Computed values

Task: estimate the LDA result for In₂ZrF₆ (P3̄m1, #164).
Answer: single-crystal elastic constant C11 17.53 GPa, single-crystal elastic constant C12 36.01 GPa, single-crystal elastic constant C13 8.50 GPa, single-crystal elastic constant C33 15.45 GPa and single-crystal elastic constant C44 23.24 GPa

Task: estimate the PBEsol result for Ga₃BN₃As (P3m1, #156) (remark: doubtful: the cell is unstable against strain in DFT).
Answer: single-crystal elastic constant C11 220.2 GPa, single-crystal elastic constant C12 119.0 GPa, single-crystal elastic constant C13 13.45 GPa, single-crystal elastic constant C33 81.70 GPa and single-crystal elastic constant C44 -19.28 GPa

Task: estimate the PBEsol result for RbKTlFeO₄ (I4̄, #82) (remark: not the ground state).
Answer: single-crystal elastic constant C11 97.72 GPa, single-crystal elastic constant C12 35.90 GPa, single-crystal elastic constant C13 41.30 GPa, single-crystal elastic constant C33 38.63 GPa, single-crystal elastic constant C44 21.31 GPa and largest local spin magnetic moment μ_spin 3.719 μ_B

Q: What does PET-OMAD-S (machine-learned potential) give for Zn₄Ag₃ (I4/mmm, #139) (remark: doubtful: it relaxed to a cell whose proportions differ from the given one's by over 8%)?
A: The single-crystal elastic constant C11 is 101.2 GPa, the single-crystal elastic constant C12 is 105.5 GPa, the single-crystal elastic constant C13 is 100.4 GPa, the single-crystal elastic constant C33 is 123.8 GPa and the single-crystal elastic constant C44 is 59.32 GPa.

Task: estimate the PET-OMat-S (machine-learned potential) result for Fe₅Pd (P3̄m1, #164).
Answer: single-crystal elastic constant C11 219.6 GPa, single-crystal elastic constant C12 102.2 GPa, single-crystal elastic constant C13 88.34 GPa, single-crystal elastic constant C33 255.9 GPa and single-crystal elastic constant C44 4.96 GPa

Task: estimate the PET-OMat-S (machine-learned potential) result for HfTaF₆ (Fm3̄m, #225) (lattice parameters set to HfVF₆ values).
Answer: single-crystal elastic constant C11 264.1 GPa, single-crystal elastic constant C12 19.50 GPa and single-crystal elastic constant C44 -24.20 GPa

Q: What does EAM (force field) give for AgCuAl (I4mm, #107) (remark: doubtful: it relaxed to a cell whose proportions differ from the given one's by over 8%)?
A: The single-crystal elastic constant C11 is 81.48 GPa, the single-crystal elastic constant C12 is 103.2 GPa, the single-crystal elastic constant C13 is 94.01 GPa, the single-crystal elastic constant C33 is 147.1 GPa and the single-crystal elastic constant C44 is 36.99 GPa.

Task: estimate the revPBE result for inverse spinel NiFe₂O₄ (Imma, #74) (remark: in the model cell's axes, which needn't be the real crystal's).
Answer: single-crystal elastic constant C11 252 GPa, single-crystal elastic constant C12 106 GPa, single-crystal elastic constant C13 123 GPa, single-crystal elastic constant C33 228 GPa, single-crystal elastic constant C44 65.5 GPa and single-crystal elastic constant C66 49.8 GPa

Task: estimate the MACE-MPA-0 (machine-learned potential) result for BaAlSb₂O₈ (P3̄m1, #164) (remark: doubtful: the cell is unstable against strain in DFT).
Answer: single-crystal elastic constant C11 148.5 GPa, single-crystal elastic constant C12 81.94 GPa, single-crystal elastic constant C13 31.65 GPa, single-crystal elastic constant C33 91.42 GPa and single-crystal elastic constant C44 -11.49 GPa

Task: estimate the LDA result for Ir₅Al (P4/mmm, #123) (remark: doubtful: the cell is unstable against strain in DFT).
Answer: single-crystal elastic constant C11 249.6 GPa, single-crystal elastic constant C12 406.0 GPa, single-crystal elastic constant C13 247.8 GPa, single-crystal elastic constant C33 523.8 GPa and single-crystal elastic constant C44 116.3 GPa

Task: estimate the PBEsol result for Pb₂SnGeP₄ (I4̄, #82) (remark: doubtful: the cell is unstable against strain in DFT).
Answer: single-crystal elastic constant C11 111.4 GPa, single-crystal elastic constant C12 60.14 GPa, single-crystal elastic constant C13 35.17 GPa, single-crystal elastic constant C33 33.98 GPa and single-crystal elastic constant C44 14.71 GPa

Task: estimate the PBEsol result for ZrRu₂N (P4/nmm, #129) (remark: doubtful: the cell is unstable against strain in DFT).
Answer: single-crystal elastic constant C11 272.2 GPa, single-crystal elastic constant C12 349.9 GPa, single-crystal elastic constant C13 185.8 GPa, single-crystal elastic constant C33 443.8 GPa and single-crystal elastic constant C44 109.1 GPa

Task: estimate the PBEsol result for Na2GaF5 (P4/mmm) (remark: doubtful: the cell is unstable against strain in DFT).
Answer: single-crystal elastic constant C11 52.89 GPa, single-crystal elastic constant C12 4.99 GPa, single-crystal elastic constant C13 8.20 GPa, single-crystal elastic constant C33 139.4 GPa and single-crystal elastic constant C44 -20.04 GPa

Task: estimate the MACE-MPA-0 (machine-learned potential) result for TaNbMoAu (F4̄3m, #216).
Answer: single-crystal elastic constant C11 189.0 GPa, single-crystal elastic constant C12 218.9 GPa and single-crystal elastic constant C44 52.50 GPa

Q: What does LDA give for TeF₆ (Im3̄m, #229) (at 6 gigapascals)?
A: The single-crystal elastic constant C11 is 198.6 GPa, the single-crystal elastic constant C12 is 12.84 GPa and the single-crystal elastic constant C44 is -16.05 GPa.

Q: What does PBEsol give for KBa2ReO6 (Fm-3m) (remark: doubtful: the cell is unstable against strain in DFT)?
A: The single-crystal elastic constant C11 is 190.7 GPa, the single-crystal elastic constant C12 is 35.20 GPa, the single-crystal elastic constant C44 is -7.70 GPa, the GH is 16.34 GPa, the isotropic Young's modulus in the Voigt–Reuss–Hill (VRH) scheme is 46.14 GPa and the VRH Poisson's ratio is 0.412.

Task: estimate the r2SCAN result for Mn3Sn (P63/mmc) (remark: in the listed cell's axes, as a mean over any domains of the calculated Cmcm structure).
Answer: single-crystal elastic constant C11 126 GPa, single-crystal elastic constant C12 41.1 GPa, single-crystal elastic constant C13 41.4 GPa, single-crystal elastic constant C33 147 GPa, single-crystal elastic constant C44 38.1 GPa and single-crystal elastic constant C66 42.5 GPa
Measurements on it find a C13 of 18.1 GPa (hexagonal kagome, antiferromagnetic, single crystal, 300 K, resonant ultrasound spectroscopy), a C33 of 165.3 GPa (hexagonal kagome, antiferromagnetic, single crystal, 300 K, resonant ultrasound spectroscopy), a C44 of 52 GPa (hexagonal kagome, antiferromagnetic, single crystal, 300 K, resonant ultrasound spectroscopy) and a C66 of 50.8 GPa (hexagonal kagome, antiferromagnetic, single crystal, 300 K, resonant ultrasound spectroscopy).

Q: What does MACE-MPA-0 (machine-learned potential) give for LaP2 (Fm-3m) (remark: doubtful: the cell is unstable against strain in DFT)?
A: The single-crystal elastic constant C11 is -13.13 GPa, the single-crystal elastic constant C12 is 90.01 GPa and the single-crystal elastic constant C44 is -1.77 GPa.